With DFT (r2SCAN), we obtain for beta-Ti3Au in Pm-3n, #223 a planar-surface αs of 36 %, a T_vis (daylight, 10 nm thick film) of 25 %, a Q_LSP (−ε′/ε″) at 633 nm of 0.72, a power reflection coefficient at 633 nm of 71 %, an average interband ε2 from 800 to 2500 nm of 53.8 and a ⟨σ_abs⟩/V over the 700–1350 nm band for a small sphere in H₂O of 2.8 μm² per μm³.

Calculations on Pr on Li's site in LiPrO2 in P21/c (in the growth that favours it most) with r2SCAN with HSE06 band edges (remark: further charges may be stable) yield a defect formation energy ΔHD,q (q = +2, EF = EV) of -4.92 eV, a defect formation energy ΔHD,q (q = +1, EF = EV) of -0.90 eV, a defect formation energy ΔHD,q (q = 0, EF = EV) of 3.41 eV and a defect formation energy ΔHD,q (q = -1, EF = EV) of 7.97 eV.

With DFT (r2SCAN), we obtain for TiTaMnFe in P4mm a saturation magnetisation μ_0M_s of 0.033 T and a P(EF) of 32 %.

Calculations on the YLu0.75Al0.25O3–SrTiO3 heterointerface, coherently strained to (001)-oriented YLu0.75Al0.25O3 with a dielectric-dependent hybrid+SOC yield a hole barrier from the first layer into the second layer of -0.0319 eV, a theoretical band gap Eg of the first layer of 6.31 eV and a theoretical band gap Eg of the second layer of 3.38 eV.

With DFT (r2SCAN), we obtain for La12Ir6Sn in Im-3 a shortest La–Ir distance of 2.73 Å and a shortest La–Sn distance of 3.79 Å.

Calculations on monobasic calcium phosphate in P-1, #2 with DFT (r2SCAN) yield a pressure derivative of the band gap of 106 meV/GPa, a theoretical slope of Eg versus the natural logarithm of volume of -4.82 eV, a theoretical derivative of the smallest direct gap with respect to ln V of -3.29 eV and a bulk modulus under hydrostatic loading of 45.5 GPa.

Calculations on Na8UO6 in R-3, #148 (at a temperature of 600 K) with r2SCAN+rVV10 yield a 100 × F_cubic/F_harmonic at classical thermal displacements of 27, a four-phonon share of heat-carrying phonon scattering in per cent of 10 and a 100 × κC/(κP + κC) of 14.

With DFT (r2SCAN), we obtain for Sc6FeSb2 in P-62m, #189 a m(Fe) of 2.38 μB.

Calculations on MgZn2TeO6 in C2/c, #15 with DFT (r2SCAN) yield a highest phonon frequency ω_max of 766 cm^-1, a highest longitudinal-optic mode frequency at the Brillouin zone centre of 766 cm^-1, an arithmetic mean of the phonon frequencies of 373 cm^-1, a Debye temperature from the mean phonon frequency of 715 K, a largest gap in the phonon spectrum of 24 cm^-1 and an energy of zero-point lattice vibrations of 69.4 meV per atom.

With DFT (r2SCAN), we obtain for CrRh2 in P63/mmc, #194 a Vzz(Cr) of 1.21 ×10²¹ V/m², a chromium electric field gradient (EFG) asymmetry parameter of 0.26, an absolute value of the nuclear quadrupole coupling constant of chromium of 4.41 MHz, a highest Cr NQR frequency of 2.23 MHz, a Vzz(Rh) of -1.21 ×10²¹ V/m² and a rhodium electric field gradient (EFG) asymmetry parameter of 0.11.

Calculations on dibismuth tritelluride in R3m, #160 (at a temperature of 300 K) with r2SCAN+rVV10 yield a lattice component of thermal conductivity (κl) of 1.7 W/m·K, an isotope-pure lattice thermal conductivity (LTC) of 1.7 W/m·K, a polycrystalline lattice thermal conductivity (100 nm grain size) of 1.0 W/m·K, a lattice component of thermal diffusivity of 1.5 mm²/s, a volumetric specific heat at constant volume of 1.15 MJ/(m³ K) and a mode-heat-capacity-weighted average anharmonic linewidth as a percentage of frequency of 2.7. When Bi2Te3 (R-3m) is measured, the thermal conductivity is 1.5 W/(m K) (300 K, lattice part).

Calculations on Y4Se3S2 in C2/m, #12 with r2SCAN+rVV10 (remark: metallic, and in good metals electrons carry most of the heat) yield a Pugh ratio (K/G) of 1.66, a speed of sound (longitudinal) of 4.81 km s⁻¹, a transverse wave speed cT of 2.78 km s⁻¹, an average acoustic velocity of 3.09 km s⁻¹, a Debye characteristic temperature of 313 K and a minimal lattice thermal conductivity (k_min) of 0.67 W/m·K.

With DFT (r2SCAN), we obtain for Ru3Ge7 in Im-3m, #229 an elastic constant C11 of 244 GPa, an elastic constant C12 of 98.7 GPa and an elastic constant C44 of 15.6 GPa.

Calculations on germanium(II) selenide in Pmn21, #31 (start: r²SCAN, carriers: electrons) with G₀W₀@r2SCAN, with spin-orbit coupling where it matters, averaged at 300 K, over all directions yield an average electron effective mass (G0W0) of 0.25 mₑ.

Calculations on VCrIr2 in P4/mmm, #123 with DFT (r2SCAN) yield an ε2 at 3 eV excluding the intraband (Drude) term of 27 and an ε2 at 5 eV excluding the intraband (Drude) term of 11.

With PBE0, we obtain for Ba2SmInSe5 in Cmc21, #36 a V/N of 30.7 A^3/atom. Measurements on it find a volume of 29.67 Å³/atom (153 K, diffraction).

With PBE0, we obtain for Cl on O's site next to Ga on Al's site in alpha-Al2O3 in R-3c a binding energy of the complex (positive = bound) for Cl_O^{+} + Ga_Al^{+} ⇌ (Cl_O-Ga_Al)^{2+} of 0.02 eV and a binding energy of the complex (positive = bound) for Cl_O^{+} + Ga_Al^{0} ⇌ (Cl_O-Ga_Al)^{+} of 0.15 eV.

With DFT (LDA), we obtain for NiAg5 in Cmmm (-0.75% biaxial strain in the (001) plane) an electronic DOS in a window of about ±0.2 eV centered on the Fermi energy of 0.402 states/eV per atom.

Calculations on neutral interstitial copper (Cu_i) in MgPt3O8 in R-3m, #166 (48-atom supercell) with HSE06+D3(BJ) (remark: doubtful: the cells may be in different spin or electronic states, so their differences needn't come from the stated change) yield a theoretical largest Eg near the Fermi energy of 1.394 eV.

With r2SCAN+rVV10, we obtain for C10H8Cl3NOS in P-1, #2 an absolute value of the nuclear quadrupole coupling constant of nitrogen of 4.60 MHz, a highest N NQR frequency of 3.65 MHz, a Vzz(S) of -28.5 ×10²¹ V/m², a sulfur electric field gradient (EFG) asymmetry parameter of 0.60, an absolute value of the nuclear quadrupole coupling constant of sulfur of 47.8 MHz and a highest S NQR frequency of 25.3 MHz.

With HSE06+SOC, we obtain for ZnTe/Hg0.625Cd0.375Se on ZnTe(001) an electron barrier from the first layer into the second layer of -2.028 eV, a hole barrier from the first layer into the second layer of 0.324 eV, a theoretical band gap Eg of the first layer of 1.989 eV and a theoretical band gap Eg of the second layer of 0.285 eV.

With DFT (r2SCAN), we obtain for CrFeRuSi in F-43m an E above hull of 99 meV per atom, a cohesive energy Ec of 5.04 eV per atom and a volumetric mass density of 8.33 g/cm3.

With r2SCAN+rVV10, we obtain for Im-3m Na(110) on I-42m Cu2ZnGeS4(110) (remark: this method failed a lab check: work of separation) a work per unit area to separate the interface into two free surfaces of 1.69 J/m2.

With r2SCAN with HSE06's shift, we obtain for amorphous hafnium lanthanum oxide (La/(Hf+La) = 0.08) (remark: a learned potential made the glass) a theoretical band gap energy by the Tauc method of 5.322 eV and a n(633 nm) of 2.107.